First-principles data

r²SCAN gives a (001)-oriented Ti2Pd2InBi surface in I-42d (top layer half a layer of Pd, then Ti2InBi, from the bulk band edges) a surface ionization potential (IP) of 4.3 eV.
r2SCAN+rVV10 gives C6H4BClFIO2 in P-1 a number of 2p electrons per carbon atom in filled states of 2.7, a centroid of the occupied C 2p PDOS (E_VBM = 0) of -4.53 eV, a number of 1s electrons per hydrogen atom in filled states of 0.6, a centroid of the occupied H 1s PDOS (E_VBM = 0) of -5.87 eV, a number of 2p electrons per boron atom in filled states of 1.3 and a centroid of the occupied B 2p PDOS (E_VBM = 0) of -4.84 eV.
HSE gives MgZnS2 in Pmn21 a cell length a of 3.924 angstrom, a lattice parameter b of 6.829 angstrom, a c lattice constant of 6.362 angstrom, a density of 2.996 g/cm^3, an average nearest-neighbour interatomic distance of 2.374 angstrom and a minimum atomic pair distance r_min of 2.351 angstrom.
r²SCAN predicts that MgHfFe4 in F-43m has an EFG V_zz (Mg) of 0.00 ×10²¹ V/m², an EFG V_zz (Hf) of 0.00 ×10²¹ V/m², an EFG V_zz (Fe) of -7.14 ×10²¹ V/m² and an iron electric field gradient (EFG) asymmetry parameter of 0.00.
r²SCAN predicts that HfMnRhNi in F-43m has a density of 10.92 g/cm^3, an average nearest-neighbour interatomic distance of 2.692 angstrom, a cell length a of 6.216 angstrom and an average of the 8 shortest interatomic distances from the Ni site of 2.692 angstrom.
PBEsol+DMFT predicts that vanadium digermanide (VGe2) in I4/mmm has a maximum dynamically screened moment of a d shell in the paramagnetic state of 0.231 Bohr magnetons, a highest instantaneous on-site magnetic moment of the d electrons of 1.903 Bohr magnetons and a QP mass enhancement of 1.252.
r²SCAN gives CaCu3In2 in Cmcm an ε″ (interband, 3 eV) of 7.2 and an ε″ (interband, 5 eV) of 5.2.
PET-OMAD-S (machine-learned potential) gives HfRhGe in Pnma a shear modulus (VRH average) of 69.26 GPa, an E_Hill of 182.7 GPa, a ν_H of 0.319, a polycrystalline longitudinal sound velocity of 4.625 km/s, a transverse sound velocity v_t of the polycrystalline aggregate of 2.384 km/s and an elastic Debye temperature θ_D of 314.9 K. When HfRhGe (P-62m) is measured, the Debye temperature is 310 K (single crystal, calorimetric, low-temperature specific heat in 1 T).
r²SCAN gives NaPtIO6 in P-31c an E(VB) − E(VB−1) of 0.00 eV.
r2SCAN+rVV10 gives BaSb2B2O7 in R32 an average volume per atom of 14 Å³/atom.
r2SCAN+rVV10 gives BiSeI in P21/m an electron effective mass of 0.28 mₑ.
r²SCAN predicts that TiMo2Ga in Ama2 has a titanium 3d density of states at the Fermi energy per eV per titanium atom of 1.28, a molybdenum 4d density of states at the Fermi energy per eV per molybdenum atom of 1.02, a gallium 4s density of states at the Fermi energy per eV per gallium atom of 0.027 and a gallium 4p density of states at the Fermi energy per eV per gallium atom of 0.29.
r²SCAN gives Pd2Zn in Pnma an average Pd vibrational frequency ω_av of 136 cm-1 and an average Zn vibrational frequency ω_av of 161 cm-1.
r²SCAN gives Ta2V4Si3C3 in C2/c an ε′(633 nm) of 0.70 and an imaginary dielectric function ε_2(633 nm) of 16.
r2SCAN + spin-orbit coupling predicts that conduction electrons in NaScCl4 in Pbcn (remark: The electrons are so heavy that they may hop rather than move in bands, which the calculation assumes) has a peak relaxation-time-normalized power factor at 300 K of 7.8 ×10¹⁰ W/(m K² s), a peak relaxation-time-normalized power factor at 600 K of 6.7 ×10¹⁰ W/(m K² s) and a peak relaxation-time-normalized power factor at 900 K of 5.7 ×10¹⁰ W/(m K² s).
HSE06 with r2SCAN's spin-orbit shift gives SnSe2 on BiTeCl a computed band gap of SnSe2 of 1.45 eV.
r²SCAN predicts that CaFe2ScN3 in Pmmn has a net spin moment of 0.0 μ_B/atom.
r2SCAN+rVV10, corrected for spin-orbit coupling gives ilmenite NaBiO3 in R-3 a computed smallest direct gap of 1.89 eV.
r²SCAN gives Ag3AmS3 in R-3 an EFG V_zz (Ag) of 1.80 ×10²¹ V/m², a silver electric field gradient (EFG) asymmetry parameter of 0.43, an EFG V_zz (S) of 1.82 ×10²¹ V/m², a sulfur electric field gradient (EFG) asymmetry parameter of 0.49, an unsigned quadrupole coupling constant (QCC) of S of 3.06 MHz and a frequency of the uppermost S NQR line of 1.59 MHz.
r2SCAN with HSE06 band edges predicts that the La_Pt defect in BaLa2PtO5 in P4/mbm (at the defect's most favorable μ limit) (remark: further charges may be stable) has a formation energy at the VBM for charge state +1 of 0.87 eV, a formation energy at the VBM for charge state 0 of 3.65 eV and a formation energy at the VBM for charge state -1 of 8.31 eV.
r²SCAN predicts that Cs2PdTeO6 in P-3m1 has an effective hole mass parallel to the ab plane of 25 mₑ and an effective mass of holes in the c direction of 3.7 mₑ.
r²SCAN gives CaLa2Pd9 in R-3m a number of 5d electrons per lanthanum atom in filled states of 2.1, a La 5d-band center vs. E_F (occupied states) of -2.85 eV, a number of 4f electrons per lanthanum atom in filled states of 0.2, a La 4f-band center vs. E_F (occupied states) of -2.32 eV, a number of 4d electrons per palladium atom in filled states of 9.3 and a Pd 4d-band center vs. E_F (occupied states) of -2.73 eV.
r2SCAN+rVV10 predicts that AlPSe4 in I222 has an avg. on-site spring constant k of Al of 179 N/m, an avg. on-site spring constant k of P of 293 N/m and an avg. on-site spring constant k of Se of 136 N/m.
r2SCAN+rVV10 gives amorphous Si0.8B0.2O0.95N0.633 (remark: a learned potential made the glass) a high-frequency dielectric constant ε_∞ of 2.87 and an ε_static of 5.73.
HSE predicts that CaNi2O4 in Pbcm has an enthalpy of formation of -1.6 eV/atom.
r²SCAN predicts that ScMgZrRu in P4mm has a NN Sc–Ru separation of 2.78 angstrom, a NN Zr–Ru separation of 2.80 angstrom and a NN Mg–Zr separation of 3.16 angstrom.
r²SCAN predicts that Ba2Mg5In5 in Pmmm has a bulk resistivity times mean free path along the axis where the product is largest of 21.9 ×10⁻¹⁶ Ω m².
HSE gives Sc2SbBi in P63/mmc ((0001) plane strained biaxially by +1.5%) a lowest Γ-point phonon frequency excluding acoustic modes (imaginary reported as negative) of 56.89 cm-1.
r2SCAN + spin-orbit coupling predicts that electrons in PtSnSe4 in C2/m (remark: The undoped crystal's own electrons and holes change the coefficient by 10 μV/K or more up to 10¹⁸ per cm³ at 600 K and up to 10¹⁹ at 900 K, and the second set's often at heavier doping and lower temperature too. Those values hang on the gap, and on giving electrons and holes the same relaxation time. r2SCAN usually makes a gap too narrow. HSE06 gives these bands a gap of 0.99 eV) has a 600 K Seebeck coefficient when doped to 1e+18 carriers per cubic centimeter of -692 μV K⁻¹, a 600 K Seebeck coefficient when doped to 1e+19 carriers per cubic centimeter of -508 μV K⁻¹, a 600 K Seebeck coefficient when doped to 1e+20 carriers per cubic centimeter of -314 μV K⁻¹ and a 600 K Seebeck coefficient when doped to 1e+21 carriers per cubic centimeter of -142 μV K⁻¹.
r²SCAN predicts that SrIrIn3 in Imma has an ε″ (interband, 3 eV) of 15 and an ε″ (interband, 5 eV) of 4.8.
r2SCAN+rVV10 predicts that Mo2TeS7 in P1 has a compression modulus of 24 GPa.
r2SCAN+rVV10 predicts that C7H6N6O6 in P-1 has a number of 2p electrons per carbon atom in filled states of 2.4, a centroid of the occupied C 2p PDOS (E_VBM = 0) of -5.56 eV, a number of 1s electrons per hydrogen atom in filled states of 0.5, a centroid of the occupied H 1s PDOS (E_VBM = 0) of -7.21 eV, a number of 2p electrons per oxygen atom in filled states of 4.4 and a centroid of the occupied O 2p PDOS (E_VBM = 0) of -3.85 eV.